First-principles data

Co3Be3BP2 [P-62m] by DFT (r2SCAN) => net moment 0.00 μB/atom
hexagonal Bi1 K1 Sn1 [P6₃mc] by PET-OMAD-S (machine-learned potential) => bulk modulus 20 GPa
B20 RuSi by DFT-PBE => Poisson's ratio (Hill average) 0.291, longitudinal speed of sound in a polycrystal 6.503 km/s, transverse speed of sound in a polycrystal 3.529 km/s, elastic Debye temperature 495.1 K
orthorhombic Na1 O6 Os1 Rb2 [Fmm2] by r2SCANh => energy of formation -1.37 eV/atom
hexagonal WC [P6̄m2] by DFT-PBEsol => phonon-limited resistivity at 300 K 11.1 μΩ cm; vs observed: resistivity = 19.2 μΩ cm (WC type)
SrPb3 [I4/mmm] by DFT (LDA) => energy of formation -0.37 eV/atom
AgIn5Se8 [P-42m] by DFT (r2SCAN) => density 5.35 g/cm³, energy above competing phases 1 meV/atom, cohesive energy 3.15 eV/atom
perovskite RbVF₃ by DFT (r2SCAN) => largest atomic moment 2.26 μB, magnetisation 0.00 T, lead of parallel spins over the best other order -42 meV per magnetic atom
Cs3MnF5 [P4/mmm], compare: mixture by PBEsol against the same mixture => energy in PBEsol above the mixture of its competing phases 3 meV per atom
trigonal Br4 Cd1 Po2 Sb2 [P3m1] by HSE06 with spin-orbit coupling => Rashba coefficient of the valence edge in HSE06 1.97 eV Å, overall share of the conduction edge's spins on one axis in HSE06 50 %, excess of the least direct gap over the band gap with spin-orbit coupling in HSE06 0.04 eV, overall share of the valence edge's spins on one axis in HSE06 50 %, valley splitting of the valence edge in HSE06 0.000 meV
CsCl-type CsI [Pm-3m] by DFT-PBEsol => lattice constant a 4.514 Å, density 4.691 g/cm³, mean distance to the nearest neighbour 3.909 Å, mean distance from I to its 8 nearest neighbours 3.909 Å; vs observed: a = 4.57 Å (298 K), density = 4.51 g/cm³ (CsCl type)
CsLa2CuSe4 [Cmcm] by a learned potential, quasi-harmonic to first order, on a structure that the potential relaxed and DFT didn't => mean linear thermal expansion at 300 K by a learned potential 14.1 10⁻⁶/K, mean linear thermal expansion from 300 to 1000 K by a learned potential 14.4 10⁻⁶/K, mean Grüneisen parameter at 300 K by a learned potential 1.43, thermal pressure coefficient at 300 K by a learned potential 1.93 MPa/K, thermal expansion along a at 300 K by a learned potential 14.7 10⁻⁶/K, thermal expansion along b at 300 K by a learned potential 10.2 10⁻⁶/K
rhombohedral Ag2 B2 Li3 [R3̄m] by r2SCAN+rVV10 => volume 12.9 Å³/atom
rock-salt EuS by hybrid DFT (HSE06) => volume in HSE06 26.65 Å³ per atom, coupling of the nearest spins in HSE06 (positive if ferromagnetic) 0.870 meV, sum of one spin's couplings in HSE06 10.4 meV, Curie-Weiss temperature in HSE06 52 K; vs observed: volume = 26.58 Å³/atom (diffraction), Curie-Weiss temperature = 18.7 K
trigonal Cl6 Mg2 Pb1 [P3̄1m] by r2SCAN+rVV10 => energy of formation -1.91 eV/atom
trigonal S1 Se1 W1 [P3̄m1], 2D sheet, 2 layers by hybrid DFT (HSE06) => surface ionization energy 4.88 eV
S2 Sn1, 2D sheet by AM05 => electron affinity 5.16 eV
monoclinic Ni3 P4 Ru3 Sc1 [Pm] by DFT (r2SCAN) => density 7.67 g/cm³, energy above competing phases 8 meV/atom, cohesive energy 5.37 eV/atom, states at Fermi level 0.44 per eV per atom
rhombohedral H3 Ni1 O3 [R3c] by r2SCAN+U+rVV10 => density 3.80 g/cm³, energy above competing phases 45 meV/atom, states at Fermi level 0.06 per eV per atom
tetragonal Cl2 Cs2 F4 W1 [P4/mmm] by PET-MAD-S 1.6 (machine-learned potential) (remark: doubtful: it relaxed to a cell whose proportions differ from the given one's by over 8%) => elastic constant C11 80.51 GPa, elastic constant C12 12.82 GPa, elastic constant C13 12.97 GPa, elastic constant C33 16.49 GPa, elastic constant C44 10.80 GPa
SrPdCd2 [Cmcm] by DFT (r2SCAN) => volume 24.1 Å³/atom
CaNi2As2 [I4/mmm] by DFT-PBEsol => phonon-limited resistivity at 300 K along the best direction 15.87 μΩ cm, ratio of the highest to the lowest resistivity by direction 2.09, phonon-limited resistivity at 77 K by Ziman's formula 4.83 μΩ cm, rise of the phonon-limited resistivity with temperature at 300 K 0.35 % per K, Drude lifetime of the electrons at 300 K 8.6 fs, plasma energy in PBEsol 4.85 eV; vs observed: plasma energy = 4.34 eV (single crystal, in the basal plane, 300 K, ab-plane reflectance)
oxyapatite (Ca₁₀O(PO₄)₆) by G0W0 with the Bethe-Salpeter equation (from r2SCAN) => calculated optical gap by G0W0 and the Bethe-Salpeter equation 4.15 eV, energy of the lowest direct exciton by G0W0 and the Bethe-Salpeter equation 4.16 eV, calculated binding energy of the exciton that the optical gap counts 1.26 eV
alpha-Sc by r2SCAN+rVV10 (remark: doubtful) => density of states within about 0.2 eV of the Fermi level 1.915 states/eV per atom